Crystal & Space group & Case & measured & Method & Remark & Result \\
\hline
CuPS3 & P42/mnm & - & band gap 2.2 eV (298 K, UV-vis diffuse reflectance) & DFT-r2SCAN & - & r2SCAN band gap before spin-orbit correction 1.41 eV \\
Pt2Ge & I4/mmm & - & - & DFT-r2SCAN & - & Drude plasma frequency 7.17 eV; root-mean-square Fermi velocity 11.3 ×10⁵ m/s; product of resistivity and mean free path 11.2 ×10⁻¹⁶ Ω m²; plasma frequency along the direction where it is lowest 5.96 eV; highest plasma frequency ωp in any direction 9.13 eV; figure of merit ρλ along the optimal transport axis 6.86 ×10⁻¹⁶ Ω m² \\
junction between GaAs and AlP on Al0.5Ga0.5P(001) & - & - & - & HSE06 + spin-orbit coupling & - & band offset CBM(AlP) − CBM(GaAs) -0.590 eV; band offset VBM(GaAs) − VBM(AlP) 1.34 eV; calculated band gap Eg of GaAs 1.48 eV; calculated band gap Eg of AlP 2.23 eV \\
Y6Se3S2 & R-3m & - & - & r²SCAN+rVV10 & - & Drude plasma frequency 2.47 eV; root-mean-square Fermi velocity 3.56 ×10⁵ m/s; product of resistivity and mean free path 32.2 ×10⁻¹⁶ Ω m²; plasma frequency along the direction where it is lowest 1.74 eV; highest plasma frequency ωp in any direction 2.77 eV; figure of merit ρλ along the optimal transport axis 26.6 ×10⁻¹⁶ Ω m² \\
Ga4ScY & Immm & - & - & DFT-r2SCAN & - & stiffness coefficient c11 189 GPa; stiffness coefficient c12 34.8 GPa; stiffness coefficient c13 72.5 GPa; stiffness coefficient c22 110 GPa; stiffness coefficient c23 35.9 GPa; stiffness coefficient c33 195 GPa \\
NiCoY2O6 & R-3 & neutral cobalt vacancy, 40-atom simulation cell, with respect to the elemental phases & - & DFT-r2SCAN & - & defect formation energy 3.49 eV \\
LaAlTeO6 & P-31c & - & - & DFT-r2SCAN & - & shear modulus G 66.0 GPa; modulus of elasticity in tension 173 GPa; Poisson's ratio (μ) 0.31; theoretical density 5.54 g/cc; bulk modulus 148 GPa; universal anisotropy index A^U 1.0 \\
CuLaCaTe2Se & Cmcm & - & - & r²SCAN+rVV10 & - & electron band mass 0.69 m_0 \\
BaZn2P2 & P-3m1 & - & BaZn2P2 (I4/mmm): volume 21.37 Å³/atom (diffraction) & DFT-r2SCAN & - & volume 22.1 Å3/atom \\
MoNH3F6 & Cm & - & - & r²SCAN+rVV10 & - & incompressibility 18 GPa \\
Sn2MgCaBa & I-4m2 & - & - & DFT-r2SCAN & - & Vzz(Ba) 4.83 ×10²¹ V/m²; Ba quadrupolar asymmetry parameter ηQ 0.00; magnitude of CQ(Ba) 27.6 MHz; maximum barium nuclear quadrupole resonance (NQR) frequency 13.8 MHz; Vzz(Ca) -1.12 ×10²¹ V/m²; Ca quadrupolar asymmetry parameter ηQ 0.00 \\
Pu2CuTlS4 & Cmcm & - & - & DFT-r2SCAN & - & E_hull 0.0 meV/atom; cohesive energy per atom 4.56 eV per atom; theoretical density 7.60 g/cc; energy of formation including the spin-orbit interaction -1.477 eV per atom \\
CuPt6Mg & Fm-3m & - & - & DFT-r2SCAN & - & ρ(300 K) 11.1 uOhm cm \\
V4GaLiO8 & I-4 & - & - & r²SCAN+U & - & average vibrational frequency of the lithium atoms 424 1/cm; average vibrational frequency of the gallium atoms 242 1/cm; average vibrational frequency of the vanadium atoms 293 1/cm; average vibrational frequency of the oxygen atoms 470 1/cm \\
Cd2BeS2Te & P3m1 & - & - & PET-OMAD-S (machine-learned potential) & without LO-TO splitting & highest phonon wavenumber at q = 0 (without LO–TO splitting) 483 1/cm \\
TiHfAs2Te2 & Imm2 & - & - & DFT-r2SCAN & - & shear modulus G 66.0 GPa; modulus of elasticity in tension 158 GPa; Poisson's ratio (μ) 0.19; theoretical density 8.16 g/cc; bulk modulus 85.5 GPa; universal anisotropy index A^U 0.24 \\
AlAuSr & P4/nmm & - & - & DFT-r2SCAN & - & PDOS(EF) of strontium 4d orbitals per eV per atom of Sr 0.64; PDOS(EF) of gold 5d orbitals per eV per atom of Au 0.073; PDOS(EF) of aluminum 3p orbitals per eV per atom of Al 0.54 \\
SnP3O9 & P312 & holes & - & r²SCAN + spin-orbit coupling & The holes are so heavy that they may hop rather than move in bands, which the calculation assumes & S at carrier concentration 1e+18 cm⁻³ and T = 600 K 731 uV/K; S at carrier concentration 1e+19 cm⁻³ and T = 600 K 533 uV/K; S at carrier concentration 1e+20 cm⁻³ and T = 600 K 333 uV/K; S at carrier concentration 1e+21 cm⁻³ and T = 600 K 116 uV/K \\
RhCoLaGe2 & I-4m2 & - & - & DFT-r2SCAN & - & shear modulus G 56.3 GPa; modulus of elasticity in tension 145 GPa; Poisson's ratio (μ) 0.28; theoretical density 8.13 g/cc; bulk modulus 112 GPa; universal anisotropy index A^U 0.26 \\
scheelite CaWO4(001)/TiO2(112) [I4_1/amd] heterojunction & - & - & - & r²SCAN+rVV10 with HSE06 band edges & - & band offset VBM(CaWO4) − VBM(TiO2) -0.735 eV; band offset CBM(CaWO4) − CBM(TiO2) 1.25 eV \\
MnCu3S4 & Pmn2_1 & - & - & DFT-r2SCAN & - & volume 18.4 Å3/atom \\
OsBa2O6 & P-3m1 & - & - & RPA@r²SCAN & - & formation energy per atom -2.08 eV per atom \\
alpha-Ti4Bi2O11 & - & native bismuth interstitial & - & r²SCAN with HSE06 band edges & further charges may be stable & charge-state transition level (3+/+) referenced to the VBM 3.14 eV; charge-state transition level (3+/+) under the CBM 0.45 eV \\
Ga2CuAgO4 & P-6m2 & CB electrons & - & r²SCAN + spin-orbit coupling & The undoped crystal's own electrons and holes change the coefficient by 10 μV/K or more up to 10¹⁸ per cm³ at 600 K and up to 10¹⁹ at 900 K, and the second set's often at heavier doping and lower temperature too. Those values hang on the gap, and on giving electrons and holes the same relaxation time. r2SCAN usually makes a gap too narrow. HSE06 gives these bands a gap of 1.64 eV & S at carrier concentration 1e+18 cm⁻³ and T = 900 K -210 uV/K; S at carrier concentration 1e+19 cm⁻³ and T = 900 K -266 uV/K; S at carrier concentration 1e+20 cm⁻³ and T = 900 K -161 uV/K \\